Computed values

## InGaP2 (R-3m), (11-20) surface, 9.9 Å film
HSE06 results
calculated direct band gap: 1.404 eV
experiment: bulk InGaP2 (alloy, F-43m): band gap 1.9 eV (295 K)

## CaRh2P2 (I4/mmm)
r²SCAN results
plasma energy ħω_p along a: 2.4 eV
ħω_p,c: 3.9 eV

## CrF4 (P21/c, No. 14)
r²SCAN+U+rVV10 results
rigidity modulus: 29.0 GPa
Young's modulus: 68.5 GPa
Poisson's coefficient ν: 0.18
mass per unit volume: 3.69 g/cc
bulk modulus B: 31.0 GPa
universal anisotropy: 3.2
experiment: CrF4 (amorphous): density 2.89 g/cm³

## K2Mo2O3(O2)4·4H2O (P-1, No. 2)
r²SCAN results
volume: 11.8 Å3/atom

## Mg3PdGa2Al3 (P-62m, No. 189)
r²SCAN results
ΔHf: -0.33 eV/atom

## RuTa2O7F (Cmmm, No. 65)
r²SCAN results
remark: without scattering by spins
BTE-calculated LTC along the a axis at room temperature using r2SCAN: 12.10 W/(m·K)
lattice thermal cond. κ_latt ∥ b (T = 300 K, r2SCAN, Boltzmann eq.): 13.34 W/(m·K)
r2SCAN BTE lattice thermal conductivity along c at room temperature: 17.26 W/(m·K)
isotropic average of the lattice thermal conductivity tensor at room temperature without isotopic disorder (phonon Boltzmann equation, r2SCAN meta-GGA): 14.28 W/(m·K)
r2SCAN Boltzmann-transport lattice thermal conductivity κl along the best-conducting direction at room temperature: 17.26 W/(m·K)

## Tb2SnS5 (Pbam, No. 55)
r²SCAN results
ratio of bulk to shear moduli (K/G): 1.76
longitudinal speed of sound: 5.04 km s⁻¹
transverse sound velocity: 2.86 km s⁻¹
average elastic wave velocity vm: 3.18 km s⁻¹
Debye temperature: 344 K
glass limit of κ_lat: 0.79 W/(m·K)

## CaTh2N3F (R-3m, No. 166)
HSE06 results
calculated Eg: 2.34 eV

## RhMoO5 (Pmma, No. 51)
r²SCAN results
density of electronic states g(E) within roughly 0.4 eV on either side of the Fermi level: 0.296 states/eV per atom
spin polarization near the Fermi level: 14.73 %
maximum site-projected spin moment: 0.301 μB

## MoZnAl2 (I4/mmm, No. 139)
r²SCAN results
volume: 14.6 Å3/atom

## Hf3TiIr4 (Imm2, No. 44), -1.5% (100) biaxial strain
HSE06 results
lowest zone-centre optic mode frequency (negative when imaginary): 41.25 cm-1

## LaPtAlN (P4/nmm)
r²SCAN results
mean Bader effective charge QB of La: 1.78 e
mean Bader effective charge QB of Pt: -1.91 e
mean Bader effective charge QB of Al: 2.17 e
mean Bader effective charge QB of N: -2.04 e

## MnPd3Zn (Cmcm, No. 63)
r²SCAN results
resistivity × MFP, worst axis: 19.4 ×10⁻¹⁶ Ω m²

## Tl2HgSiSe4 (I-42m, No. 121)
r²SCAN+rVV10 results
mean Bader effective charge QB of Tl: 0.57 e
mean Bader effective charge QB of Hg: 0.44 e
mean Bader effective charge QB of Si: 2.17 e
mean Bader effective charge QB of Se: -0.94 e

## K4MnS4 (P42/nmc)
r²SCAN+rVV10 results
saturation magnetization: 0.14 T
spin polarization P at the Fermi energy: 100 %

## Ni3(AsO4)2 (Cmce)
r²SCAN+U+rVV10 results
bulk modulus: 156 GPa

## MgMoNi2C (P4/mmm, No. 123)
LDA results
ΔHf: 0.05 eV/atom

## Y2(SeO3)3 (P63/m)
r²SCAN results
rigidity modulus: 6.0 GPa
Young's modulus: 15.5 GPa
Poisson's coefficient ν: 0.28
mass per unit volume: 3.57 g/cc
bulk modulus B: 10.4 GPa
universal anisotropy: 3.4

## MgScInI6 (P312, No. 149)
r²SCAN+rVV10 results
valence-band hole effective mass within the ab plane: 0.80 mₑ
hole mass parallel to the c-axis: 0.46 mₑ

## RhSn2 (I4/mcm, No. 140)
r²SCAN results
unit-cell parameter a: 6.433 Å
c: 5.728 Å
experiment: a = 6.4, c = 5.64 Å (C16, above 500 C form)

## LN-type ZnSnO3
r²SCAN results
unit-cell parameter a: 5.270 Å
c: 14.02 Å
mass per unit volume: 6.857 g/cc
⟨dNN⟩: 2.002 Å
experiment: a = 5.262, c = 14.003 Å (powder)

## LaNb3O9 (P21/m, No. 11), electron carriers
HSE06+SOC results
thermoelectric power (TEP) at 900 K with doping of 1e+18 per cubic centimetre: -746 μV/K
thermoelectric power (TEP) at 900 K with doping of 1e+19 per cubic centimetre: -548 μV/K
thermoelectric power (TEP) at 900 K with doping of 1e+20 per cubic centimetre: -351 μV/K
thermoelectric power (TEP) at 900 K with doping of 1e+21 per cubic centimetre: -164 μV/K

## Ge2SiF8 (C2/m)
r²SCAN+rVV10 results
energy separation ΔE to the next valence band: 0.51 eV

## CaRhIrGe2 (I-4m2, No. 119)
r²SCAN results
R(450 nm): 39 %
R(550 nm): 47 %
R(633 nm): 47 %
R(650 nm): 48 %